δ′-niobium mononitride, +2% biaxial strain in the (0001) plane, other dimensions held by PBE (remark: without LO-TO splitting) => highest-frequency Γ mode without LO–TO splitting 613 cm⁻¹
layered LiRhO₂ by PBEsol (remark: without LO-TO splitting) => highest-frequency Γ mode without LO–TO splitting 507 cm⁻¹
alpha-titanium, +1.6% biaxial strain in the (0001) plane by GFN1-xTB (tight binding) (remark: without LO-TO splitting) => highest-frequency Γ mode without LO–TO splitting 301 cm⁻¹
NaCl-type scandium monoselenide by r2SCAN (remark: without LO-TO splitting) => highest-frequency Γ mode without LO–TO splitting 238 cm⁻¹
NaBe₄P₃ (P3̄m1, trigonal) by r²SCAN+rVV10 (remark: without LO-TO splitting) => highest-frequency Γ mode without LO–TO splitting 708 cm⁻¹
silicon dioxide (Cc, monoclinic) by r²SCAN+rVV10 (remark: without LO-TO splitting) => highest-frequency Γ mode without LO–TO splitting 1255 cm⁻¹ [measured: SiO2 (P42/mnm): highest zone-centre phonon 966.2 cm⁻¹ (Raman)]
cristobalite-type boron arsenate by PBEsol (remark: without LO-TO splitting) => highest-frequency Γ mode without LO–TO splitting 941 cm⁻¹
AlB2-type magnesium diboride (P6/mmm, hexagonal) by WC (remark: without LO-TO splitting) => highest-frequency Γ mode without LO–TO splitting 684 cm⁻¹
HfCo₂Si₂ (I4/mmm, tetragonal) by PET-OMAD-S (machine-learned potential) (remark: without LO-TO splitting) => highest-frequency Γ mode without LO–TO splitting 528 cm⁻¹
half-Heusler NbRuSb (F4̄3m, cubic) by PBEsol (remark: without LO-TO splitting) => highest-frequency Γ mode without LO–TO splitting 233 cm⁻¹
Cs₂Hg₃Sn₂S₈ (P1̄, triclinic) by r²SCAN+rVV10 (remark: without LO-TO splitting) => highest-frequency Γ mode without LO–TO splitting 356 cm⁻¹
Ta₃HfC₄ (I4/mmm, tetragonal) by r2SCAN (remark: without LO-TO splitting) => highest-frequency Γ mode without LO–TO splitting 648 cm⁻¹
HfZrCN (P4/mmm, tetragonal) by SevenNet-0 (machine-learned potential) (remark: without LO-TO splitting) => highest-frequency Γ mode without LO–TO splitting 507 cm⁻¹
Heusler ZrPd₂Al (Fm3̄m, cubic) by PBEsol (remark: without LO-TO splitting) => highest-frequency Γ mode without LO–TO splitting 244 cm⁻¹
rock-salt calcium sulphide by PBEsol (remark: without LO-TO splitting) => highest-frequency Γ mode without LO–TO splitting 230 cm⁻¹ [measured: highest zone-centre phonon 232 cm⁻¹ (infrared spectroscopy)]
C15 NaAu₂ by PET-OMAD-S (machine-learned potential) (remark: without LO-TO splitting) => highest-frequency Γ mode without LO–TO splitting 205 cm⁻¹